Simulation summary

ordered Sn0.5Ge0.5Te (space group R3m) | HSE06+D3 | calculated band gap Eg 0.49 eV
ZnH4C4O4 (space group C2/c) | r2SCAN meta-GGA | stiffness matrix element C44 9.9 GPa | stiffness matrix element C55 18.4 GPa | stiffness matrix element C66 20.7 GPa | stiffness matrix element C15 21.8 GPa | stiffness matrix element C25 1.2 GPa | stiffness matrix element C35 16.5 GPa
Cs6AlSb3 (space group P2_1/m) | r2SCAN+rVV10 | ∂Eg/∂p 219 meV/GPa | calculated hydrostatic deformation potential of the gap (dE_g/dlnV) -3.33 eV | calculated dE_g^dir/d ln V -3.64 eV | bulk modulus 15.2 GPa
SrCaNi4Si2 (space group P-6m2) | r2SCAN meta-GGA | mean atomic volume 17.5 Å³ per atom
Mg2Ni3Al9 (space group C2/c) | r2SCAN meta-GGA | incompressibility 108 GPa
CuFe5Se8 (space group F-43m) | PET-OMat-S (machine-learned potential) (remark: without LO-TO splitting) | highest phonon wavenumber at q = 0 (without LO–TO splitting) 259 cm⁻¹
Sn3Sb (space group C222) | r2SCAN+rVV10 | N_5s(EF) of Sn in states/(eV·Sn atom) 0.10 | N_5p(EF) of Sn in states/(eV·Sn atom) 0.40 | N_5s(EF) of Sb in states/(eV·Sb atom) 0.065 | N_5p(EF) of Sb in states/(eV·Sb atom) 0.45
Cu2SiSe3 (space group Cc) | HSE06 hybrid DFT | lowest ω_opt(Γ) (< 0 if imaginary) 51.09 cm⁻¹
NaCaIrH6 (space group P4/nmm) | MACE-MPA-0 (machine-learned potential) | Voigt–Reuss–Hill shear modulus 29.07 GPa | VRH Young's modulus 71.39 GPa | highest Γ-point phonon frequency of the simulation cell 2101 cm⁻¹ | energy relative to the ordered F-43m structure 6.550 meV per atom | Hill-averaged Poisson ratio 0.228 | aggregate compressional wave velocity VP 4.281 km/s
Ti2Mn3Sb2 (space group R3m) | r2SCAN meta-GGA | N_3d(EF) of Ti in states/(eV·Ti atom) 0.54 | N_3d(EF) of Mn in states/(eV·Mn atom) 0.68 | N_5s(EF) of Sb in states/(eV·Sb atom) 0.011 | N_5p(EF) of Sb in states/(eV·Sb atom) 0.13
BaAgInSe3 (space group P2_1/m), n-type conduction | r2SCAN + SOC (remark: The undoped crystal's own electrons and holes change the coefficient by 10 μV/K or more up to 10¹⁸ per cm³ at 900 K, and the second set's often at heavier doping and lower temperature too. Those values hang on the gap, and on giving electrons and holes the same relaxation time. r2SCAN usually makes a gap too narrow. HSE06 gives these bands a gap of 1.30 eV) | largest ratio of power factor to scattering time at 300 K with a thermopower of at least 100 μV/K in magnitude 1.7 ×10¹⁰ W/(m K² s) | largest ratio of power factor to scattering time at 600 K with a thermopower of at least 100 μV/K in magnitude 14 ×10¹⁰ W/(m K² s)
D022 VPt3 (space group I4/mmm), calculated at 600 K | r2SCAN meta-GGA (remark: metallic, and in good metals electrons carry most of the heat; the lattice part leaves out scattering by electrons, so may be too high) | lattice thermal conductivity along the a axis 3.0 W/m·K | b-axis lattice thermal conductivity 3.0 W/m·K | κL along c 2.8 W/m·K
Y3Au3Bi4 (space group I-43d), vacant Au site | r2SCAN+rVV10 with HSE06 band edges | acceptor level (0/1-) above Ev 0.01 eV | acceptor level (0/1-) below Ec 0.74 eV
Ga2TeSe2 (space group I4_1md) | r2SCAN meta-GGA | powder d_eff 6.44 pm/V | largest nonlinear optical coefficient d with fundamental and second harmonic polarised in the same direction 15.2 pm/V | nonlinear optical Miller delta δM 0.040 pm/V
Pd4P5S3 (space group P21) | r2SCAN meta-GGA | calculated band gap Eg 0.00 eV
hexagonal antiperovskite Ba3SbN (space group P63/mmc), holes | r2SCAN + SOC (remark: The undoped crystal's own electrons and holes change the coefficient by 10 μV/K or more up to 10¹⁸ per cm³ at 900 K, and the second set's often at heavier doping and lower temperature too. Those values hang on the gap, and on giving electrons and holes the same relaxation time. r2SCAN usually makes a gap too narrow. HSE06 gives these bands a gap of 1.30 eV) | absolute Seebeck coefficient S(T = 600 K) at doping level N = 1e+18 cm⁻³ 460 μV K⁻¹ | absolute Seebeck coefficient S(T = 600 K) at doping level N = 1e+19 cm⁻³ 272 μV K⁻¹ | absolute Seebeck coefficient S(T = 600 K) at doping level N = 1e+20 cm⁻³ 131 μV K⁻¹ | absolute Seebeck coefficient S(T = 600 K) at doping level N = 1e+21 cm⁻³ 78 μV K⁻¹
NiV2O6 (space group P-31m) | r2SCAN+U (remark: has imaginary modes; without LO-TO splitting) | highest phonon wavenumber at q = 0 (without LO–TO splitting) 715 cm⁻¹
Mn3Si (space group Pm-3n) | r2SCAN meta-GGA | mean atomic volume 12.7 Å³ per atom; vs experiment: Mn3Si (Fm-3m): volume = 11.71 Å³/atom (diffraction)
FeNi2Au (space group I4/mmm) | r2SCAN meta-GGA | main component Vzz of the EFG tensor at Fe -0.11 ×10²¹ V/m² | iron electric field gradient (EFG) asymmetry parameter 0.00 | main component Vzz of the EFG tensor at Ni -2.11 ×10²¹ V/m² | nickel electric field gradient (EFG) asymmetry parameter 0.00 | magnitude of e²qQ/h at the Ni site 8.27 MHz | max. NQR freq. (Ni) 4.13 MHz
Hf–Ti–Ta–O glass (19.1 at.% Hf, 7.8 at.% Ti, 5.5 at.% Ta and 67.6 at.% O) | r2SCAN+rVV10 (remark: a learned potential made the glass) | average Hf Born effective charge Z* 5.17 e | average O Born effective charge Z* -2.52 e | average Ta Born effective charge Z* 6.07 e | average Ti Born effective charge Z* 4.87 e
Ti4TaN4 (space group I4/m), (110) surface, ending in TiN over TiN and Ta | r2SCAN meta-GGA | isotropic part of the surface stress tensor (positive for tension) 1.5 N/m
Sc12C5N (space group C2/m) | r2SCAN meta-GGA | stiffness matrix element C46 -11.9 GPa
MgLa2SiO6 (space group I4/m), under biaxial strain of +2.4% in the (001) plane, other dimensions fixed | DD-r2SCANH+SOC | calculated band gap Eg 5.94 eV
Ca2InVO6 (space group P2_1/c), n-type conduction | HSE06 + SOC | absolute Seebeck coefficient S(T = 300 K) at doping level N = 1e+18 cm⁻³ -585 μV K⁻¹ | absolute Seebeck coefficient S(T = 300 K) at doping level N = 1e+19 cm⁻³ -389 μV K⁻¹ | absolute Seebeck coefficient S(T = 300 K) at doping level N = 1e+20 cm⁻³ -214 μV K⁻¹ | absolute Seebeck coefficient S(T = 300 K) at doping level N = 1e+21 cm⁻³ -113 μV K⁻¹
Rb2KWF6 (space group Fm-3m) | HSE06 hybrid DFT | largest absolute integrated magnetization in any W atomic sphere 1.48 Bohr magnetons
Y2CuS4 (space group P2_1/c) | r2SCAN meta-GGA | Pugh's ratio B/G 2.58 | longitudinal elastic wave velocity (vl) 4.77 km/s | shear-wave speed cs 2.41 km/s | average speed of sound 2.70 km/s | Debye temperature TD 297 K | theoretical minimum κL 0.73 W/m·K
BeSnP2 (space group I-42d), n-type conduction | r2SCAN + SOC | absolute Seebeck coefficient S(T = 900 K) at doping level N = 1e+18 cm⁻³ -620 μV K⁻¹ | absolute Seebeck coefficient S(T = 900 K) at doping level N = 1e+19 cm⁻³ -428 μV K⁻¹ | absolute Seebeck coefficient S(T = 900 K) at doping level N = 1e+20 cm⁻³ -242 μV K⁻¹ | absolute Seebeck coefficient S(T = 900 K) at doping level N = 1e+21 cm⁻³ -118 μV K⁻¹
Ba8IrPt2Au (space group Cmmm) | r2SCAN meta-GGA | ωp 1.65 eV | Fermi velocity vF (rms) 3.63 ×10⁵ m/s | ωp,min 1.49 eV | ħω_p (max) 1.74 eV
TiW (space group Fd-3m) | DFT-LDA | mean atomic volume 15.3 Å³ per atom
La2RhPd4Sb3 (space group P-4m2) | r2SCAN meta-GGA | number of 4d electrons per palladium atom in filled states 9.3 | occupied Pd 4d band center relative to the Fermi level -3.38 eV | number of 5s electrons per antimony atom in filled states 1.5 | occupied Sb 5s band center relative to the Fermi level -10.10 eV | number of 5p electrons per antimony atom in filled states 3.4 | occupied Sb 5p band center relative to the Fermi level -3.59 eV
(1 0 0)-oriented Mg4PtCu surface (space group I422), film thickness 6.4 Å | DFT (PBEsol) (remark: doubtful) | DOS within ~0.2 eV of EF 0.398 states/eV per atom
YCuSeS (space group P3m1), at 300 K | r2SCAN meta-GGA | grain-interior phonon thermal conductivity parallel to a at 100 nm grain size 2.2 W/m·K | b-axis κph within one 100 nm crystallite 2.2 W/m·K | intragrain lattice thermal conductivity along c for a grain size of 100 nm 1.3 W/m·K